Computed values

* cesium thiocyanate [Pnma]: rev-vdW-DF2 bulk modulus 15 GPa; vs measured: bulk modulus 13.2 GPa (adiabatic)
* Cd<sub>2</sub>ZnAlSi<sub>2</sub>As<sub>5</sub>S [P1], (100) surface: r2SCAN meta-GGA surface energy 0.49 J/m2